Computed values

With r2SCAN+U, we obtain for a random solid solution of CaₓY₁₋ₓVO₃ (x = 0.25) [Pnma] (remark: One of its two starts of the spins gave no result, and may have been far lower, so its energies are only upper limits) an avg. NN spacing (Ca–O) of 2.49 Å and an avg. NN spacing (Y–O) of 2.42 Å. Calculations on Sᵢ (q = 0) in MgGd₃AlS₇ [P6₃] (24 atoms/cell) with r²SCAN yield a net magnetic moment of the simulation cell (spin only) of 42 μ_B and a maximum local spin moment of 7.006 μ_B. Calculations on In₂SnSe [Amm2] with r²SCAN yield a ρ of 5.253 g/cm^3, an average distance from each atom to its closest neighbor of 2.757 Å, an a of 8.945 Å, a b of 8.952 Å and a unit-cell edge length c of 13.49 Å. Calculations on Ba5Pd2Bi [I4/mcm] with r²SCAN yield a net spin magnetic moment including spin–orbit interaction of 0.49 μB per formula unit. Calculations on AgUSe3 [R-3] with HSE06 yield a calculated Eg^dir of 1.62 eV. In experiments on PbGeO3 (Pm-3m), the bulk modulus is 196 GPa (powder, Birch-Murnaghan fit to diamond-anvil-cell P-V data). Calculations on PbGeO3 [Cmc21] with r²SCAN yield a compression modulus of 32 GPa. With r2SCAN+rVV10, we obtain for RbAlF₄(001) on TaON(100) a work per unit area to separate the interface into two free surfaces of 0.188 J/m^2, a d_min (film–substrate) of 3.16 Å and a dipole-induced potential shift at the interface of 0.218 eV. Calculations on Sr₆PbO₈ [Fm3̄m] with HSE06 yield a calculated band gap of 2.95 eV. Calculations on the ZrOs/H-terminated diamond(111) interface with r²SCAN yield an interfacial energy of 1.06 J/m^2. With r²SCAN, we obtain for Ag2ZnSnS4 [Pc] (-0.75% biaxial strain in the (001) plane) a minimum optical phonon frequency ω_min at the Γ point (imaginary modes negative) of 32.19 cm⁻¹. Calculations on LiAg2Sb [I4/mmm] with GGA-PBEsol yield a compression modulus of 72 GPa. With r²SCAN, we obtain for SrMg₄In₄ [P4₂/nmc] a minimum magnesium–indium bond distance d_min of 2.91 Å and a minimum strontium–indium bond distance d_min of 3.55 Å. Calculations on the 193Ir Mössbauer parameters of ScIr₃ [I4/mmm] with r²SCAN yield a mean IS (vs. metallic Ir) of 0.61 mm/s. Calculations on CsCu₂Sc₃Te₆ [C2/m] with r2SCAN+rVV10 yield a Pugh's ratio B/G of 1.60, a speed of sound (longitudinal) of 3.58 km s⁻¹, a sound velocity vT (shear mode) of 2.09 km s⁻¹, a mean sound speed of 2.32 km s⁻¹, a Debye characteristic temperature of 225 K and a κph,min of 0.46 W m-1 K-1. Calculations on CeRu₂Sb₂ [I4/mmm] with HSE06 (remark: doubtful: it includes the strain energy of another functional's geometry) yield an enthalpy of formation of -0.84 eV atom⁻¹. With r2SCAN+rVV10, we obtain for In(101) on RuO2(110) (rutile structure) an interface distance d_int of 1.33 Å. Calculations on MgCo₂V₂O₈ [C2/m] with r2SCAN+U yield an electron DOS effective mass of 13 m₀, a NC (300 K) of 1.1e+21 per cm³, a CB1–CB2 separation within the CBM spin channel of 0.00 eV, a hole effective mass of 4.4 m₀, a DOS effective mass m*_DOS (holes) of 4.8 m₀ and an effective valence band density of states (300 K) of 2.6e+20 per cm³. Calculations on LaIrInGa4 [P4/mmm] with GGA-PBEsol yield an enthalpy of formation of -0.55 eV atom⁻¹. With r²SCAN, we obtain for Ag₃Au₄Ga₄ [P1̄] an average Bader volume per Ag atom of 16.9 Å³, an average Bader volume per Au atom of 20.5 Å³ and an average Bader volume per Ga atom of 14.4 Å³. Calculations on delafossite CuScO2 [R-3m] with r²SCAN yield a median optical transition energy of 6.239 eV. Calculations on Cs₂PtCl₆(111) on NaYS₂(0001) with r2SCAN+rVV10 yield a work per unit area to separate the interface into two free surfaces of 0.59 J/m^2, a d_min (film–substrate) of 2.81 Å and a dipole-induced potential shift at the interface of 1.12 eV. With HSE06, we obtain for Ta₂Nb₂CN [P3m1] (remark: doubtful: it includes the strain energy of another functional's geometry) an enthalpy of formation of -0.83 eV atom⁻¹. Calculations on ordered Si₀.₅Sn₀.₅ [P6₃mc] with r²SCAN yield a minimum optical phonon frequency ω_min at the Γ point (imaginary modes negative) of 52.90 cm⁻¹. Calculations on Ca₄Mo₃O₁₀ [I4/mmm] with r2SCAN+DMFT at 600 K yield a relative DMFT spectral weight of the magnetic ions at the poorer gap edge (taken as 0 for no gap or a gap set by a wide band) of 0.00 %.